DFT results

According to r2SCAN+rVV10, C8H8CuF6N4Sb (P-1, no. 2) has an energy above the ground-state hull of 233 meV atom⁻¹, an atomisation energy per atom of 4.65 eV per atom, a calculated density of 2.45 g/cc and a formation energy per atom including spin-orbit coupling of -0.654 eV per atom.
At the HSE06 level, a (10-10) film of Nb2RuAl3 (about 13 Å thick (on the ordered crystal's own axes), with Si for the outermost Al) shows an E_vac − EF of 4.1 eV.
At the PBEsol level, the Li-Cu-In compound LiCu6In (P-6m2, no. 187) shows an intrinsic resistivity at 300 K of 5 μΩ cm.
At the r2SCAN+rVV10 with HSE06 band edges level, interstitial As (As_i) in luzonite-type In0.25Ga0.75As (growth conditions giving the lowest defect formation energy) shows a defect formation energy with EF halfway between the VBM and CBM of 2.68 eV.
At the r2SCAN level, YRuPdGe2 (yttrium ruthenium palladium germanide) (I-4m2, no. 119) shows a principal component of the electric field gradient at the palladium site of 1.24 ×10²¹ V/m², a (Vxx − Vyy)/Vzz at the Pd site of 0.00, a magnitude of the Pd quadrupole coupling constant of 19.8 MHz, a highest Pd NQR frequency of 5.93 MHz, a principal component of the electric field gradient at the germanium site of -5.19 ×10²¹ V/m² and a (Vxx − Vyy)/Vzz at the Ge site of 0.44.
According to HSEsol, the Sr-Ga compound SrGa6 (P4/mmm, no. 123) has a density of states within about 0.2 eV of the Fermi energy of 0.272 states/eV per atom.
According to r2SCAN, Ca5Au (Pnma) has a ⟨q_Bader⟩(Au) of -3.41 e.
At the PBEsol level, wurtzite BeTe shows a lowest Γ-point phonon frequency excluding acoustic modes (imaginary reported as negative) of 65.27 cm^-1, a κl,avg (300 K) of 68.52 W/m-K, a κph(300 K) perpendicular to the c axis of 69.68 W/m-K, a lattice thermal conductivity in the c direction at 300 K of 66.21 W/m-K and an average κL at 300 K (isotopically pure) of 133.5 W/m-K.
According to r2SCAN, the Sc-Fe-Al compound Sc6Fe2Al (Immm, no. 71) has a ρλ product along the least favorable axis of 62.3 ×10⁻¹⁶ Ω m² and a spin polarization of the current of 10 %.
According to r2SCAN+rVV10 with HSE06 band edges, a vacancy on the Se sublattice (VSe) in BiSb3Se6 (P2_1/m, no. 11) (atomic position 2e: 0.59, 0.25, 0.91) (remark: further charges may be stable) has an E(+2/0) - E_VBM of 0.58 eV and an E_CBM - E(+2/0) of 0.25 eV.
At the r2SCAN level, a (101) slab of Sr-Al compound SrAl4 (I4/mmm, no. 139) (Sr termination above Al) shows an E_vac − EF of 2.2 eV. Experimentally, SrAl4 (body-centred tetragonal, I4/mmm) has a work function of 3.05 eV (film, (001) face, UPS secondary electron cutoff).
According to r2SCAN with HSE06 band edges, Pt on InGaP2(110) (remark: this method failed a lab check: a barrier's change between two contacts on one III–V crystal; this method failed a lab check: a barrier's change between two nitrides or other such compounds on Si or Ge) has an n-SBH of 0.992 eV and a p-SBH of 0.742 eV.
According to r2SCAN, the Sr-Ca-Au compound SrCa2Au6 (Immm, no. 71) has a width of the energy range where the principal components of Re ε differ in sign of 0.00 eV and an absorptive part ε2 of the interband dielectric function averaged from 800 to 2500 nm of 17.
At the r2SCAN+rVV10 level, Cs2SnAs2 (cesium tin arsenide) (Ibam, no. 72) shows a me* along c of 0.44 m_0, an effective mass of electrons along the crystallographic b axis of 2.8 m_0 and an effective mass of electrons along the crystallographic a axis of 2.9 m_0.
According to r2SCAN+rVV10, AlSiSe3 (P-31m, no. 162) (at a temperature of 300 K) has a third- to second-order force ratio F3/F2 in percent at classical thermal displacements of 15, a four-phonon percentage of the total scattering rate of heat-carrying phonons of 4 and an off-diagonal contribution to lattice thermal conductivity in percent of 3.
At the r2SCAN level, Cu5AlP (copper aluminum phosphide) (P4/mmm, no. 123) shows a second-order elastic constant C11 of 211 GPa, a second-order elastic constant C12 of 86.1 GPa, a second-order elastic constant C13 of 122 GPa, a second-order elastic constant C33 of 174 GPa, a second-order elastic constant C44 of 77.8 GPa and a second-order elastic constant C66 of 55.2 GPa.
At the r2SCAN level, the V-Pd-In compound VPd6In (P4/mmm, no. 123) shows a V/N of 15 Å3/atom.
According to HSE06, (NH4)2Rb3Al4TaF22 (P1) has a formation enthalpy of -2.8 eV per atom.
According to r2SCAN, the Y-Sc-Ir compound Y5ScIr6 (Cmmm, no. 65) has an interband ε2 at 3 eV of 7.5 and an interband ε2 at 5 eV of 12.
At the r2SCAN level, Na6HgO4 (P63mc) shows a formation enthalpy of -1.2 eV per atom.
At the r2SCAN level, ordered W1.5Mo0.5Ru (Cmmm, no. 65) (keeping the Nb3MoRu2 lattice) shows a density of states within about 0.2 eV of the Fermi energy of 0.896 states/eV per atom.
At the r2SCAN+rVV10 level, Be2MnTe3 (beryllium manganese telluride) (Imm2, no. 44) shows a formation enthalpy of -0.5 eV per atom.
At the r2SCAN+rVV10 with HSE06 band edges level, Pb on Bi's site in Bi2WO4(TeO3)2 (C2/c) (remark: further charges may be stable) shows an E(+1/-1) - E_VBM of 0.86 eV and an E_CBM - E(+1/-1) of 3.04 eV.
According to r2SCAN, InGaTeO6 (P-31c) has a calculated direct gap Eg^dir of 2.42 eV and a calculated band gap with SOC of 2.29 eV.